Calculated properties

Task: estimate the HSE result for C₁₇H₁₄CoN₂O₄ (space group P1̄, #2).
Answer: calculated smallest valence-to-conduction band separation at the same k-point 3.22 eV

Q: What does GGA-PBEsol give for TaMoN (space group P4/nmm) (+2% uniaxial strain along [001], other dimensions held)?
A: The R(589 nm) is 46.76 %, the RI at 589 nm is 3.415, the k at 589 nm is 2.483, the RI at 193 nm is 1.411 and the k at 193 nm is 2.253.

Q: What does HSE06 + SOC give for free holes in Sr₄Mg₃F₁₄ (space group P6̄2m, #189) (remark: The holes are so heavy that they may hop rather than move in bands, which the calculation assumes)?
A: The thermopower at 600 K for a doping level of 1e+18 cm⁻³ is 840 μV/K, the thermopower at 600 K for a doping level of 1e+19 cm⁻³ is 641 μV/K, the thermopower at 600 K for a doping level of 1e+20 cm⁻³ is 444 μV/K and the thermopower at 600 K for a doping level of 1e+21 cm⁻³ is 250 μV/K.

Task: estimate the DFT-LDA result for fergusonite yttrium orthotantalate (space group C2/c, #15) (external pressure of 4.5 GPa).
Answer: calculated band gap 4.06 eV
As measured, YTaO4 (C2/c) at ambient pressure has a band gap of 5.0 eV (transmittance).

Task: estimate the r²SCAN result for stranskiite (CuZn₂(AsO₄)₂) (T/K = 300).
Answer: median mean free path (MFP) of heat-conducting phonons 36 nm, median velocity of the phonons responsible for heat conduction 2.7 km/s and τ_median of heat-conducting phonons 11 ps

Q: What does r²SCAN give for ScTaPt₂Sn₂ (space group Pmn2₁, #31)?
A: The energy above the convex hull is 14 meV per atom, the cohesive energy Ec is 5.89 eV per atom, the density is 11.37 g/cm3 and the DFT+SOC formation energy is -0.914 eV per atom.

Task: estimate the r2SCAN with HSE06 band edges result for Hᵢ in SrGeTeO₆ (space group P312, #149) (growth conditions most conducive to defect formation).
Answer: formation energy E_f of the defect with charge +1 for a Fermi level at the top of the valence band -2.35 eV, formation energy E_f of the defect with charge 0 for a Fermi level at the top of the valence band 1.87 eV and formation energy E_f of the defect with charge -1 for a Fermi level at the top of the valence band 5.87 eV

Task: estimate the r2SCAN+rVV10 result for AgInGeS₄ (space group I4̄, #82) (T/K = 300).
Answer: a-axis lattice thermal conductivity 1.8 W/m·K, lattice thermal conductivity along [010] 1.8 W/m·K and phonon thermal conductivity parallel to c 2.0 W/m·K

Q: What does r²SCAN give for Sc4CuZnGa2 (space group R-3m)?
A: The 11 component of the elastic stiffness tensor in Voigt notation is 173 GPa, the 12 component of the elastic stiffness tensor in Voigt notation is 54.0 GPa, the 13 component of the elastic stiffness tensor in Voigt notation is 37.7 GPa, the 33 component of the elastic stiffness tensor in Voigt notation is 190 GPa, the 44 component of the elastic stiffness tensor in Voigt notation is 46.0 GPa and the 14 component of the elastic stiffness tensor in Voigt notation is -20.6 GPa.

Task: estimate the r2SCAN+rVV10 shifted to the HSE06 gap result for Rb₂Ga₂P₂S₉ (space group Pmn2₁, #31).
Answer: refractive index along the a axis at 589 nm 2.13, nb(589 nm) 2.18 and refractive index at 589 nm for light polarized along c 2.19

Q: What does r2SCAN+rVV10 give for Ca₂GeO₄(010) with a TmMg(110) overlayer?
A: The shortest nearest-neighbour distance across the interface is 2.13 Å and the interfacial dipole is 2.29 eV.

Task: estimate the r2SCAN+rVV10 result for C₇H₆ClNO (space group P2₁/c, #14).
Answer: energy offset between the first and second valence bands 0.00 eV

Task: estimate the HSE result for Zn_{Ga} in α-gallium sesquioxide (space group R3̄c, #167).
Answer: luminescence band width at room temperature for capture of an electron by the defect with charge 0 0.55 eV

Q: What does r2SCAN+U give for Cu2RhF6 (space group Pnnm)?
A: The minimum Cu–F interatomic distance is 1.98 Å and the minimum Rh–F interatomic distance is 1.99 Å.

Task: estimate the r2SCAN+D3(BJ) result for Hf4ZrS9Te (space group P3m1) (-0.5% biaxial strain in the (0001) plane).
Answer: atomic volume 22.9 Å³ per atom

Q: What does r²SCAN give for copper indium selenide (CuInSe₂) (space group P4̄m2, #115) (remark: without LO-TO splitting)?
A: The highest phonon wavenumber at q = 0 (without LO–TO splitting) is 208 cm^-1.
In experiments on CuInSe2 (I-42d), the highest zone-centre phonon is 212 cm⁻¹ (unpolarised far-infrared reflectivity).

Task: estimate the r2SCAN+rVV10 result for C₁₄H₂₀N₆NiS₄ (space group P1̄, #2).
Answer: electron band mass 7.80 mₑ

Task: estimate the r2SCAN+rVV10 result for RbSb (space group P2₁2₁2₁, #19).
Answer: calculated band gap 0.84 eV
In the lab, it shows a band gap of 0.88 eV.

Task: estimate the PET-MAD-S 1.6 (machine-learned potential) result for FeB-type hafnium monosilicide (space group Pnma, #62) (+2.25% [010]/[100] shear strain).
Answer: lowest q = 0 optical phonon frequency ν_opt (minus sign if imaginary) 107.0 cm^-1

Task: estimate the r²SCAN result for plumbic oxide (PbO₂) (space group Pnma, #62).
Answer: lightness (L*) 54, CIELAB a* (+ red, − green) 0.00, CIE b* -1 and chroma C* 1

Q: What does r²SCAN give for Sc₂PtZn (space group P4/mmm, #123)?
A: The bulk elastic modulus is 108 GPa.

Task: estimate the HSE result for mercury(II) sulfide (HgS) (space group Pmmn, #59).
Answer: calculated smallest valence-to-conduction band separation at the same k-point 0.90 eV, calculated Eg^SOC 0.90 eV and calculated minimum direct band gap with spin-orbit coupling 0.90 eV
As measured, HgS (P3121) has a band gap of 2.1 eV (red form) and a band gap of 2.0 eV (red form).

Q: What does GW (G₀W₀@r2SCAN) give for Ag2MgGeO4 (space group I-4)?
A: The quasiparticle weight at the valence band maximum is 0.75 and the quasi-particle pole strength at the conduction band bottom is 0.81.

Q: What does r²SCAN give for ZrAgZn₂ (space group Cmcm, #63)?
A: The real part of the relative permittivity at 633 nm is -1.4 and the ε2 at 633 nm is 20.